Calculated properties

With WC, we obtain for CaLi₂In intermetallic (space group Fm3̄m) an average volume per atom of 21.6 Å^3/atom. With DFT-HSE06, we obtain for ordered YRh₂Al₀.₅Ga₁.₅ (space group Amm2) an average volume per atom of 17.7 Å^3/atom. Calculations on the strontium palladium phosphide SrPdP (space group P6̄m2) with LAK yield an average volume per atom of 22.9 Å^3/atom. Calculations on Cr₃FeRh₆ intermetallic (space group P2₁/m) with DFT-r2SCAN yield an average volume per atom of 13.5 Å^3/atom. With r²SCAN+rVV10, we obtain for La₄PS₃ (space group Pm3̄m) an average volume per atom of 25.8 Å^3/atom. With DFT-r2SCAN, we obtain for the strontium ruthenium silicide SrRuSi (space group P4/nmm) an average volume per atom of 25.5 Å^3/atom. Calculations on C₁₁H₁₁FO₂ (space group P2₁) with r²SCAN+rVV10 yield an average volume per atom of 8.5 Å^3/atom. With DFT (LDA), we obtain for the rubidium chromium hydride Rb₃CrH₆ (space group Fm3̄m) an average volume per atom of 15.7 Å^3/atom. Calculations on ZnSiSb₂ (space group I4̄2d) (+0.5% equibiaxial strain in (100)) with SevenNet-0+D3(BJ) (machine-learned potential) yield an average volume per atom of 27.2 Å^3/atom. With DFT-PBEsol, we obtain for ZrRuIr₂ intermetallic (space group P4/mmm) an average volume per atom of 15.1 Å^3/atom. With WC, we obtain for NbZrGe₂As₂ (space group P4mm) an average volume per atom of 17.6 Å^3/atom. Calculations on the zirconium rhodium antimonide Zr₂Rh₅Sb (space group Pbam) with DFT-r2SCAN yield an average volume per atom of 16.0 Å^3/atom. Calculations on Ti₂AuSn intermetallic (space group P4/mmm) with DFT-r2SCAN yield an average volume per atom of 18.0 Å^3/atom. Calculations on YRh₂In₅ intermetallic (space group Immm) with DFT-r2SCAN yield an average volume per atom of 21.6 Å^3/atom. With r²SCAN+D3(BJ), we obtain for OsO2F4 (space group P61) (+1.5% biaxial strain in the (0001) plane) an average volume per atom of 13.8 Å^3/atom. With HSE06+D3(BJ), we obtain for C₆H₄ClNO₂ (space group P1) (at 2 GPa) an average volume per atom of 9.9 Å^3/atom. Measurements on C6H4ClNO2 (P1) at ambient pressure find a volume of 11.08 Å³/atom (90 K, diffraction). Calculations on PtAu5 (space group Cmmm) with DFT-r2SCAN yield an average volume per atom of 17.1 Å^3/atom. With r²SCAN+rVV10, we obtain for NiAs-type titanium monoselenide an average volume per atom of 17.0 Å^3/atom. Experimentally, it has a volume of 17.06 Å³/atom (diffraction). With DFT-r2SCAN, we obtain for FePt₄Cu₃ intermetallic (space group P4/mmm) an average volume per atom of 13.6 Å^3/atom. Calculations on the titanium beryllium boride Ti₃BeB₅ (space group R32) with DFT-r2SCAN yield an average volume per atom of 8.9 Å^3/atom. Calculations on the indium titanium tin oxide In₃TiSn₂O₆ (space group C2/m) (C2/m ordering, 56% unlike pairs) with DFT-r2SCAN yield an average volume per atom of 15.0 Å^3/atom. Calculations on Ba4NiRe2O12 (space group R-3m) with r²SCAN+U yield an average volume per atom of 13.7 Å^3/atom. Calculations on Au₄CuSn intermetallic (space group Cmmm) with DFT-r2SCAN yield an average volume per atom of 17.4 Å^3/atom. With DFT-r2SCAN, we obtain for the tantalum silicide Ta₄Si (space group Pbcm) an average volume per atom of 17.0 Å^3/atom. With PET-MAD-S 1.6 (machine-learned potential), we obtain for the strontium copper gallium nitride SrCuGaN (space group P4/nmm) an average volume per atom of 17.2 Å^3/atom. With DFT-r2SCAN, we obtain for YVFe₁₁ intermetallic (space group Imm2) an average volume per atom of 13.3 Å^3/atom. With PET-OMat-S (machine-learned potential), we obtain for the platinum copper silicide Pt₂CuSi (space group Fmmm) an average volume per atom of 14.0 Å^3/atom. With DFT-PBEsol, we obtain for In₆AlP₄As₃ (space group R3m) an average volume per atom of 25.8 Å^3/atom. Calculations on LiGaS₂ (lithium thiogallate) (space group Pna2₁) with DFT-r2SCAN yield an average volume per atom of 20.1 Å^3/atom. Measurements on it find a volume of 19.90 Å³/atom (diffraction). With r²SCAN+rVV10, we obtain for PbB₄O₇ (lead tetraborate) (space group Pmn2₁) an average volume per atom of 8.5 Å^3/atom. As measured, it has a volume of 8.58 Å³/atom (293 K, diffraction). Calculations on Ag₂SiTe₃ (space group Cc) with r²SCAN+rVV10 yield an average volume per atom of 28.2 Å^3/atom. With DFT-HSE06, we obtain for Y2Si2O7 (space group Fd-3m) an average volume per atom of 10.0 Å^3/atom. Measurements on Y2Si2O7 (C2/m) find a volume of 12.92 Å³/atom (280 K, diffraction).